EAM (force field) predicts that Ta4Pt3 (P6/mmm) has a lowest optical phonon at the zone centre (negative if imaginary) of 49.35 cm⁻¹.
r2SCAN meta-GGA gives SmCoC2 (Cc) (remark: 4f moments left out) a log moment slope with log volume of 4.88 and a hydrostatic bulk modulus of 175 GPa.
r2SCAN+rVV10 predicts that BOS (P1) has an electron mass (along a) of 0.13 m_e, an electron mass (at 12° from the normal to the ab plane) of 39 m_e and an electron mass (at 22° from the normal to the ac plane) of 49 m_e.
r2SCAN+rVV10 gives amorphous 56.1SiO2-25.9Al2O3-18B2O3 (mol%) (remark: a learned potential made the glass) a density of 2.336 g/cm³, a Young's modulus of 65.376 GPa, a mean coordination of the cations of 3.848, a mean bond length of 1.636 Å and a formation energy of -2.909 eV/atom.
r2SCAN meta-GGA gives Ag2RhF6 (P42/mnm) a mean spins with what they induce (Rh) of 1 μB.
HSE06 hybrid DFT predicts that Hg(AsF6)Cl (C2) has a calculated band gap of 3.7 eV.
r2SCAN+rVV10 predicts that Ba2NdN2 (Immm) has a formation energy of -0.8 eV per atom.
r2SCAN+rVV10 gives NbN(10-10) [P-6m2] on top of Ca4As2O(001) [I4/mmm] (remark: this method failed a lab check: work of separation) a work of separation of 0.90 J/m².
r2SCAN meta-GGA predicts that β-BeO has an electronic permittivity of 2.88, an ionic permittivity of 3.90, a refractive index of 1.70, a birefringence of 0.014, a reflectance below the gap of 0.067 and an electronic polarisability of 1.31 Å³ per formula unit. When BeO (P63mc) is measured, the electronic permittivity is 3 (optical dielectric constant). When BeO (bromellite (wurtzite type), P63mc) is measured, the refractive index is 1.719 (at 589 nm). When BeO (bromellite, P63mc) is measured, the size of the birefringence is 0.015 (at 589 nm).
r2SCAN meta-GGA predicts that Hf4AlC2N (P63mc) has a bulk modulus of 189 GPa.
r2SCAN meta-GGA predicts that Sc4Ni2AlGe4 (C2/m) has a permittivity at 633 nm (ε1) of 5.9 and a permittivity at 633 nm (ε2) of 19.
DD-PBE0 predicts that YInO3 (Cm) has a calculated band gap of 4.3 eV. Experiment gives YInO3 (P63cm) a band gap of 3.8 eV (powder, diffuse reflectance edge).
r2SCAN+rVV10 gives C9H21O4P (P63) a mean Bader basin volume (C) of 8.9 Å³, a mean Bader basin volume (H) of 5.8 Å³, a mean Bader basin volume (P) of 5.0 Å³ and a mean Bader basin volume (O) of 16.3 Å³.
r2SCAN meta-GGA gives double perovskite Ba2MnWO6 (Fm-3m) a calculated band gap of 1.6 eV.
SCAN gives Ge3Bi2Se3Te3 (R3m) a density of states within about 0.4 eV of the Fermi level of 0.211 states/eV per atom.
r2SCAN meta-GGA gives CaLu2S4 (Pnma) a mean Bader charge (Ca) of 1.54 e, a mean Bader charge (Lu) of 2.00 e and a mean Bader charge (S) of -1.39 e.